Computed values

Q: What does DFT-r2SCAN give for In7Ga2Sn2 in C2/m (remark: elastically unstable)?
A: The 11 component of the elastic stiffness tensor in Voigt notation is 49.2 GPa, the 12 component of the elastic stiffness tensor in Voigt notation is 36.5 GPa, the 13 component of the elastic stiffness tensor in Voigt notation is 39.3 GPa, the 22 component of the elastic stiffness tensor in Voigt notation is 46.4 GPa, the 23 component of the elastic stiffness tensor in Voigt notation is 41.4 GPa and the 33 component of the elastic stiffness tensor in Voigt notation is 56.2 GPa.

Task: estimate the MACE-MPA-0 (machine-learned potential) result for ZrNb2Mn in Immm (remark: without LO-TO splitting).
Answer: ω_max(Γ) 209 cm^-1

In the lab, BiSbTe3 (R-3m) shows a hole mass of 0.14 m_e (single crystal, cyclotron mass, field normal to sample surface, p-type metallic sample, Shubnikov-de Haas oscillations).
Task: estimate the r2SCAN+D3(BJ) result for BiSbTe3 in Cm.
Answer: directionally averaged hole effective mass (harmonic mean) 0.170 m_e, max. Γ phonon freq. (computed cell) 162.5 cm^-1 and energy of mixing ΔE_mix (reference states: Bi2Te3 and Sb2Te3, both in space group R3m) 0.878 meV atom⁻¹

Task: estimate the DFT-r2SCAN result for Ca2AgAu3Sn4 in P-4m2.
Answer: calculated SOC-corrected band gap 0.00 eV

Task: estimate the r2SCAN + spin-orbit coupling result for hole transport in BaCaMgBi2 in Cmc2_1 (remark: The undoped crystal's own electrons and holes change the coefficient by 10 μV/K or more up to 10¹⁸ per cm³ at 300 K, up to 10¹⁹ at 600 K and up to 10²⁰ at 900 K, and the second set's often at heavier doping and lower temperature too. Those values, of which some even have their sign reversed, hang on the gap, and on giving electrons and holes the same relaxation time. r2SCAN usually makes a gap too narrow. HSE06 gives these bands a gap of 0.11 eV).
Answer: highest power factor normalised by the relaxation time at 300 K 2.0 ×10¹⁰ W/(m K² s), highest power factor normalised by the relaxation time at 600 K 7.1 ×10¹⁰ W/(m K² s) and highest power factor normalised by the relaxation time at 900 K 14 ×10¹⁰ W/(m K² s)

Q: What does r2SCAN+D3(BJ) give for CdMg5S5Se in P3m1?
A: The directionally averaged hole effective mass (harmonic mean) is 0.730 m_e.

Q: What does DFT-r2SCAN give for BiMgO(AsO4) in P-1?
A: The modulus of elasticity in shear is 39.8 GPa, the modulus of elasticity in tension is 100 GPa, the Poisson's ratio (μ) is 0.26, the ρ is 6.07 g/cm3, the bulk modulus (K) is 66.8 GPa and the universal elastic anisotropy index is 1.5.

Task: estimate the DFT-HSE06 result for Na2FeGeF6 in P1.
Answer: calculated smallest direct gap 3.89 eV

Q: What does DFT-PBEsol give for Hf2MoAl3 in R-3m?
A: The electron-phonon resistivity at 300 K is 48.9 μΩ cm.

Q: What does DFT-r2SCAN give for Pt12Ga3Sb in P4/mmm?
A: The real relative permittivity (n² − k²) at 633 nm is 11 and the imaginary part of the dielectric constant at a wavelength of 633 nm is 41.

Task: estimate the LDA (VWN) result for Hf4GaGeC2 in P-6m2.
Answer: DOS within ~0.4 eV of E_F 0.322 states/eV per atom

In the lab, HfB2 (P6/mmm) shows a volume of 9.90 Å³/atom (diffraction).
Task: estimate the DFT-HSE06 result for AlB2-type hafnium diboride.
Answer: cell volume per atom 9.9 A^3/atom

Task: estimate the r2SCAN+rVV10 result for Ba2MnHfSe5 in Cmc21 (at 600 K).
Answer: lattice thermal conductivity along the a axis within a single 100 nm grain 0.95 W m⁻¹ K⁻¹, lattice thermal conductivity κ_L of an individual 100 nm crystallite along the b axis 0.40 W m⁻¹ K⁻¹ and phonon thermal conductivity in the c direction inside one 100 nm grain 0.44 W m⁻¹ K⁻¹

Q: What does DFT-r2SCAN give for the (100) surface of Mg2SiSe4 in Pnma (ending in Mg over 2 Se)?
A: The offset of occupied surface levels above the VB edge is 0.39 eV and the azimuthally averaged tensile surface stress is -0.9 N/m.

Q: What does r2SCAN+U give for manganese tantalate (MnTa2O6) in Pbcn?
A: The electron effective mass m_e* along the c direction is 1.9 m_e, the electron effective mass along b is 2.7 m_e and the electron effective mass along a is 17 m_e.

Q: What does DFT-r2SCAN give for Li2Pt2Zn3Al in P-4m2?
A: The ħω_p is 7.32 eV, the root-mean-square Fermi velocity is 10.1 ×10⁵ m/s, the bulk resistivity × electron mean free path is 9.68 ×10⁻¹⁶ Ω m², the minimum plasma frequency is 7.21 eV, the max. plasma freq. is 7.37 eV and the product of resistivity and electron mean free path along the most favourable axis is 9.34 ×10⁻¹⁶ Ω m².